KUF₆ in R3̄, #148 / DFT-PBEsol / isotropic shear modulus μ (Hill approximation) 7.11 GPa / Young's modulus E in the Hill approximation 18.18 GPa / elastic modulus C11 32.25 GPa / elastic modulus C12 13.68 GPa / elastic modulus C13 3.44 GPa / elastic modulus C33 22.70 GPa
HfPdPtGa in F-43m / DFT-r2SCAN / real part of the relative permittivity at 633 nm -2.5 / ε_2 at 633 nm 8.3
C₁₀H₂₀N₂O₆ in P2₁/c, #14 / r2SCAN + spin-orbit coupling / bandgap (r2SCAN, SOC included) 4.07 eV
Ru in Pm3̄n, #223 / DFT (LDA) / average volume per atom 13.5 A^3/atom; vs experiment: Ru (P63/mmc): volume 13.55 Å³/atom (diffraction)
Ra₃Mn₂RuO₉ in R3m, #160 / r2SCAN+U / ΔE to next VB (same spin) 0.52 eV
HgCdTe2 in Cm, holes / HSE06 + spin-orbit coupling / absolute Seebeck coefficient S(T = 900 K) at doping level N = 1e+18 cm⁻³ -55 μV K⁻¹ / absolute Seebeck coefficient S(T = 900 K) at doping level N = 1e+19 cm⁻³ 374 μV K⁻¹ / absolute Seebeck coefficient S(T = 900 K) at doping level N = 1e+20 cm⁻³ 218 μV K⁻¹ / absolute Seebeck coefficient S(T = 900 K) at doping level N = 1e+21 cm⁻³ 74 μV K⁻¹
Sr₄In₅Ge₂ in P2/m, #10 / DFT-r2SCAN / density of electronic states at ε_F 0.45 per eV per atom
ordered SrIn₀.₅Ga₀.₅ in P4/mmm, #123 / DFT-r2SCAN / G 24.0 GPa / Young's modulus 55.9 GPa / Poisson's ratio 0.16 / density 4.74 g/cc / inverse volume compressibility 27.7 GPa / A^U 0.40
Sc₃SnB in Pm3̄m, #221 / DFT-r2SCAN / L* (CIELAB colour) 74 / CIELAB a* 1 / CIELAB b* -4 / chroma in the CIE L*a*b* colour space 4
Y₂Co₃P₄ in P4̄m2, #115 / DFT-r2SCAN / E_f -1.05 eV/atom
AgCuCl₆ in R3̄, #148 / DFT-r2SCAN / density 3.566 g/cc / ⟨d_NN⟩ 2.346 Å / lattice parameter along the a axis 6.165 Å / c 16.30 Å / mean bond length between the Cl site and its 2 nearest neighbours 2.399 Å
Ba₅Pt₂O₉ in P321, #150, at 600 K / DFT-r2SCAN / 50% thermal conductivity accumulation frequency at 100 nm grain size 42 cm-1 / 90% thermal conductivity accumulation frequency at 100 nm grain size 163 cm-1
YNi₂Zn₉ in I4₁/amd, #141 / DFT-r2SCAN / unscreened intraband plasma energy 3.19 eV / lowest of the three principal unscreened plasma energies 2.99 eV / ħω of the lowest plasmon 12.96 eV / −ε_1/ε_2 at 633 nm 0.26 / total solar absorptance of an opaque surface 35 % / VLT (10 nm film) 22 %
ZnSe, aluminum incorporated on the zinc sublattice adjacent to aluminum incorporated on the zinc sublattice (Al_Zn–Al_Zn) / DFT-HSE06 / binding energy for E_F at the VBM (> 0 is attractive) -0.41 eV / binding energy for E_F at midgap (> 0 is attractive) -0.41 eV / binding energy for E_F at the CBM (> 0 is attractive) -0.41 eV / binding energy for neutral pair from neutral constituents (> 0 is attractive) -0.41 eV
hexagonal Nb₃Se₄(101̄0)/SiO₂(001) [I4̄2d] interface / r2SCAN+rVV10 / shortest film–substrate distance 2.28 Å / interface dipole barrier -4.57 eV
BiSb₃As₄Se₄ in Cm, #8 / optB88-vdW (remark: doubtful: it includes the strain energy of another functional's geometry) / E_f -0.10 eV/atom